yttrium oxysulphate in #15 was studied in r²SCAN, where its ρ equals 4.79 g/cm^3, its energy above the convex hull of competing phases equals -56 meV/atom and its cohesive energy equals 6.09 eV per atom. Within GGA-PBEsol, NiCuSn₂ in #164 is found to have a ρ of 8.564 g/cm^3, a ⟨dNN⟩ of 2.557 angstrom, a cell parameter a of 3.996 angstrom, a unit-cell edge length c of 5.042 angstrom and an average of the 8 shortest interatomic distances from the Ni site of 2.575 angstrom. Pb₃Ti₂O₇ in #36 was studied in r²SCAN+rVV10, where its formation enthalpy equals -2.34 eV per atom. Within r²SCAN, LaNbN₃ in #167 is found to have a formation enthalpy of -1.17 eV per atom. Within PBE+D3(BJ), chlorargyrite (silver(I) chloride) (under biaxial strain of -3% in the (110) plane) is found to have a calculated Eg (direct) of 2.909 eV. Measurements on unstrained AgCl (Fm-3m) find a smallest direct gap of 5.15 eV. AgAlPo2 in I-42d was studied in HSE, where its calculated smallest direct gap equals 0.58 eV and its ρ equals 6.74 g/cm^3. lead(II) molybdate in #125 was studied in the Bethe-Salpeter equation (on r²SCAN's bands), where its Bethe-Salpeter binding energy Eb of the first singlet exciton equals 0.296 eV, its splitting between the lowest singlet and the lowest bright exciton equals 0.000 meV and its oscillator strength of the first bright exciton along its strongest polarization direction equals 4.0 per nm³. Within HSE, Ba2AgReO6 in Fm-3m is found to have a calculated energy band gap of 2.20 eV. Within HSE06, of the electrons alone, at long wavelengths, Bi2TiMoO8 in C2 is found to have an optical anisotropy Δn of 0.207 and a refraction index of 2.403. Within r²SCAN, selenium(IV) oxide in #26 is found to have a V/N of 16.5 Å³ per atom. In experiments on SeO2 (P42/mbc), the volume is 14.75 Å³/atom (286 K, diffraction). MoO2Br2 in Cc was studied in HSE, where its calculated energy band gap equals 2.13 eV. antifluorite disodium sulfide in #225 (under biaxial strain of -1.5% in the (110) plane) was studied in GGA-PBEsol, where its ρ equals 1.929 g/cm^3, its ⟨dNN⟩ equals 2.779 angstrom, its shortest S–X distance (X in the first shell) equals 2.779 angstrom, its largest S–ligand distance in the first coordination shell equals 2.810 angstrom and its out-of-plane strain ε⊥ for the (110) orientation equals 1.006 %. In the lab, unstrained Na2S (Fm-3m) shows a density of 1.86 g/cm³ (298 K). ThNiAs₂ in #129 was studied in r²SCAN, where its ρ equals 9.37 g/cm^3, its energy above the convex hull of competing phases equals 52 meV/atom, its cohesive energy equals 5.07 eV per atom and its D(EF) equals 0.85 per eV per atom. La3BiS6 in P21/m was studied in r²SCAN+rVV10, where its formation enthalpy equals -2.01 eV per atom. Within r²SCAN, from the optical spectrum, BaSnGe₄ in #191 is found to have a free-carrier plasma frequency ωp of 7.44 eV. Within r²SCAN, from the optical spectrum, ScRh₆SiP₃ in #174 is found to have a free-carrier plasma frequency ωp of 2.26 eV. Within SevenNet-l3i5 (machine-learned potential), HfNbCN in #156 is found to have a K0 of 295 GPa. Within GGA-PBE, HfPdGa in #190 is found to have a K0 of 144 GPa. Within LDA, TaCo₂Al in #123 is found to have a calculated energy band gap of 0.00 eV. KPtAs in #198 was studied in r²SCAN, where its ρ equals 6.86 g/cm^3, its energy above the convex hull of competing phases equals -71 meV/atom, its cohesive energy equals 3.79 eV per atom and its D(EF) equals 0.19 per eV per atom. Ni3Sn4 in C2/m was studied in GGA-PBE, where its V/N equals 18.3 Å³ per atom. In experiments on Ni3Sn4 (C2/m), the volume is 17.86 Å³/atom (diffraction). Within r²SCAN, aluminium orthoborate in #12 is found to have a formation enthalpy of -2.88 eV per atom. CsCl-type lithium iodide was studied in GW (G0W0 from PBE), where its calculated Eg (direct) equals 3.431 eV. As measured, LiI (NaCl structure, Fm-3m) has a band gap of 6.1 eV. LiRh₂NbO₆ in #12 was studied in r²SCAN, where its calculated energy band gap equals 1.71 eV. Ni₄BeB₄ in #15 was studied in a learned potential, quasi-harmonic to first order, on a structure that the potential relaxed and DFT didn't, where its αL (directional avg., 300 K, ML potential) equals 9.4 10⁻⁶/K, its mean αL (ML potential, 300–1000 K) equals 11.2 10⁻⁶/K, its thermodynamic Grüneisen parameter at 300 K computed with a machine-learned interatomic potential equals 1.67 and its constant-volume temperature derivative of pressure at 300 K from a machine-learned force field equals 6.50 MPa/K. Mn4Pt5 in I4/mmm was studied in GGA-PBE, where its formation enthalpy equals -0.43 eV per atom. ordered Ga₀.₅Al₀.₅N in #156 (temperature: 300) was studied in Boltzmann equation in PET-MAD (on a structure that the potential relaxed and DFT didn't), where its cutoff MFP giving half of the total lattice thermal conductivity at 300 K by the BTE with a machine-learned force field equals 160.4 nm. Ge₂SnN₄ in #6 was studied in r²SCAN, where its me* equals 0.20 m_e. lithium aluminum ditelluride in #156 was studied in r²SCAN, where its ρ equals 3.95 g/cm^3, its energy above the convex hull of competing phases equals 148 meV/atom and its cohesive energy equals 3.14 eV per atom. Within r²SCAN+rVV10, KSb₂Cl₇ in #46 is found to have an energy above the convex hull of competing phases of 32 meV/atom. Within vdW-DF2, tetragonal BaO2 in I4/mmm (-1.2% biaxial strain in the (001) plane) is found to have a lowest ω_opt(Γ) (< 0 if imaginary) of 146.3 cm-1. Within r²SCAN, Nb₂In₁₅S₃ in #187 is found to have a ρ of 6.87 g/cm^3, a cohesive energy of 3.21 eV per atom and a D(EF) of 0.36 per eV per atom.